formula & symmetry & case & experiment & functional & calculated energy band gap [eV] \\
\hline
CdCl2-type CdBr₂ & - & - & band gap = 4.5 eV & HSE06 hybrid DFT & 4.02 \\
ordered Mg₀.₄Cd₀.₆Te & I4̄m2 & - & Mg0.4Cd0.6Te (alloy, F-43m): band gap = 2.35 eV (film, 5 K) & HSE06 hybrid DFT & 2.14 \\
AuLiCuPSe₄ & I4̄ & +0.5% [001] uniaxial strain & - & HSE06 hybrid DFT & 1.40 \\
intermetallic Sr₂Au & Pnnm & biaxially strained by +1.2% in the (010) plane & - & HSE06 hybrid DFT & 0.00 \\
Pt4NiCu3 & P4/mmm & - & - & DFT (PBEsol) & 0.00 \\
TlPdInCl6 & P312 & - & - & HSE06 hybrid DFT & 2.38 \\
intermetallic V₂CrFe & Fm3̄m & - & - & r2SCAN meta-GGA & 0.00 \\
BeNiO₃ (beryllium nickel oxide) & R3̄ & - & - & HSE06 hybrid DFT & 2.74 \\
ZrP₂ (zirconium phosphide) & P6/mmm & - & - & DFT-LDA & 0.00 \\
CdC₅ONH₅Cl₂ & C2/c & - & - & HSE06 hybrid DFT & 4.57 \\
BaLaTe₄ (barium lanthanum telluride) & C2/m & - & - & r²SCAN+rVV10 & 0.00 \\
Cd2TaN3 & C2/m & - & - & TASK & 1.92 \\